DFT results

r2SCAN meta-GGA run on IrRuO3 in Pm-3m finished: volume = 11.7 Å³ per atom
r2SCAN meta-GGA run on MgZnSeTe in R3m finished: volume = 27.6 Å³ per atom
HSEsol run on Zr2CoIr3In2 in C222, +2% biaxial strain in the (010) plane finished: volume = 16.5 Å³ per atom
r2SCAN meta-GGA run on LiAsTeO6 in P-31c finished: volume = 11.2 Å³ per atom
r²SCAN+rVV10 run on LiTlPbCl4 in P21/m finished: volume = 26.2 Å³ per atom
vdW-DF3-opt2 run on Cs4Ge(P2Se6)2 in Pca21 finished: volume = 31.0 Å³ per atom [experimental value: volume = 32.01 Å³/atom (293 K, diffraction)]
r²SCAN+rVV10 run on Sn5PoTe4 in R3m finished: volume = 32.4 Å³ per atom
DFT (PBEsol) run on Ti2AlN in P63/mmc, -1.5% biaxial strain in the (11-20) plane finished: volume = 12.6 Å³ per atom
HSE06 hybrid DFT run on Cd23PtSe24 in C2/m, no spin finished: volume = 23.7 Å³ per atom
r2SCAN meta-GGA run on Sc(HPO4)(H2PO4)·H2O in P21/c finished: volume = 10.4 Å³ per atom [experimental value: volume = 10.12 Å³/atom (173 K, diffraction)]
r2SCAN meta-GGA run on Mg4In7Al in P-3m1 finished: volume = 23.5 Å³ per atom
vdW-DF3-opt2 run on TiTa3S2 in P4/nmm finished: volume = 16.7 Å³ per atom
r2SCAN meta-GGA run on SrRhF5 in C2/c finished: volume = 16.3 Å³ per atom
r2SCAN meta-GGA run on Mg3As2 in Ia-3 finished: volume = 23.5 Å³ per atom [experimental value: volume = 23.43 Å³/atom (diffraction)]
r2SCAN meta-GGA run on RbLi6BiO6 in R-3m finished: volume = 10.8 Å³ per atom
r2SCAN meta-GGA run on Hf4RhCd in P4/mmm finished: volume = 20.2 Å³ per atom
r2SCAN meta-GGA run on YSO in Cmce finished: volume = 16.6 Å³ per atom
DFT (PBEsol) run on Cd3Mg2Te5 in R3m finished: volume = 33.9 Å³ per atom
PET-OMAD-S (machine-learned potential) run on Ca3YPt4 in I4/mmm, +0.75% uniaxial strain along [001] finished: volume = 20.3 Å³ per atom
HSE06 hybrid DFT run on Ti2Fe2Ir2AlGa in P-4m2 finished: volume = 13.1 Å³ per atom
r2SCAN meta-GGA run on Ti3Ru in Immm finished: volume = 15.7 Å³ per atom
r2SCAN meta-GGA run on BeZnSi2P4 in Fmm2 finished: volume = 17.6 Å³ per atom
r²SCAN+rVV10 run on RbNaVTe3 in Cmcm finished: volume = 36.4 Å³ per atom
r2SCAN meta-GGA run on Mg3UN4 in I4/mmm finished: volume = 11.4 Å³ per atom